## GeTe in Pmmn
r2SCAN+rVV10 results
E_above_hull: 46 meV per atom
E$_{coh}$: 3.30 eV per atom
crystal density: 6.22 g/cc
formation enthalpy with spin-orbit coupling: -0.015 eV per atom
measured: GeTe (R3m): cohesive energy = 589 kJ/mol (heats of formation), density = 6.2 g/cm³ (approximate), formation enthalpy = -49.5 kJ/mol (powder, 298 K)